Simulation summary

V5W4Al (P4/mmm) | r²SCAN | calculated energy gap including spin-orbit interaction: 0.00 eV
CoGeO3 (C2/c), (001) surface, ending in O over O, O and Ge, from the bulk band edges | r2SCAN+U | E_vac − E_CBM: 4.69 eV
Cs3Bi3Se5S (Cm) | r²SCAN | crystallographic density Dx: 5.963 g cm⁻³ | mean NN distance: 3.082 Å | unit-cell parameter a: 7.455 Å | unit-cell edge length b: 12.91 Å | c-axis lattice parameter: 8.767 Å | conventional unit-cell parameter β: 106.5 deg
YBiO3 (R3c) | GW (G0W0 from r2SCAN) | calculated VBM–CBM gap: 4.66 eV [experiment: YBiO3 (defective fluorite-type cubic, Fm-3m): smallest direct gap 3.6 eV (film, spectroscopic ellipsometry and optical transmission)]
CRhZr3 (Cmcm) | r²SCAN | ρλ along the worst axis: 26.3 ×10⁻¹⁶ Ω m²
C6H6KLiO7 (P-1) | r2SCAN+rVV10 | K 3p PDOS per atom integrated over occupied states: 6.0 | centre of gravity of the occupied K 3p states with respect to the top of the valence band: -10.94 eV | H 1s PDOS per atom integrated over occupied states: 0.6 | centre of gravity of the occupied H 1s states with respect to the top of the valence band: -5.20 eV | C 2p PDOS per atom integrated over occupied states: 2.3 | centre of gravity of the occupied C 2p states with respect to the top of the valence band: -5.03 eV
Pt2SiY (Pnma) | r²SCAN | Vzz at the Y nucleus: -4.36 ×10²¹ V/m² | quadrupole asymmetry parameter for yttrium: 0.03 | Vzz at the Si nucleus: 1.67 ×10²¹ V/m²
Ruddlesden-Popper Ba2ZrO4 (I4/mmm), O vacancy, site 4e at 0 0 0.16 | r2SCAN with HSE06 band edges (remark: further charges may be stable) | zero-phonon energy for hole capture at a centre of charge +1: 2.94 eV | relaxation energy E_rel (hole capture, initial charge +1): 0.77 eV | mean phonon energy Eph for capture of a hole by the +1 charge state: 45 meV | lower-bound estimate of the Huang–Rhys parameter S for hole trapping in charge state +1: 17.2 | classical hole capture barrier from the configuration coordinate diagram (initial charge +1): 1.52 eV | emission peak energy for radiative hole capture in charge state +1: 2.17 eV
AuCoHf4P2 (Pm) | r²SCAN | calculated VBM–CBM gap: 0.00 eV
HfO5Sc2 (Cmc21) | HSE06 | lattice contribution to the a-axis thermal conductivity at 300 K (HSE06 + BTE): 14.23 W m⁻¹ K⁻¹ | bb component of the lattice thermal conductivity tensor at 300 K (BTE with HSE06 force constants): 10.20 W m⁻¹ K⁻¹ | κL,c (300 K, BTE, HSE06): 13.68 W m⁻¹ K⁻¹ | phonon mean free path at which the normalized cumulative κL reaches 0.5 (BTE with HSE06, T = 300 K): 102.5 nm | directionally averaged lattice thermal conductivity κL of the isotopically pure crystal at 300 K from the HSE06 phonon BTE: 12.73 W m⁻¹ K⁻¹ | four-phonon scattering fraction for heat-carrying phonons at 300 K (BTE, HSE06): 4.2 %
CHf3MoN3 (Pm-3m) | PBEsol+SOC | calculated VBM–CBM gap: 0.00 eV
ordered Ga0.5Al0.5P (P-4m2), H(i) | HSE06 | charge-state transition level (1-/1+) referenced to the VBM: 1.24 eV | charge-state transition level (1-/1+) under the CBM: 1.05 eV